[DFT-r2SCAN] Cu4AgF8 (C2/m, no. 12): volume per atom = 14.8 Å³/atom
[DFT-r2SCAN] tetragonal perovskite SnSrO3: volume per atom = 13.3 Å³/atom [lab value: SnSrO3 (Pnma): volume 13.13 Å³/atom (diffraction)]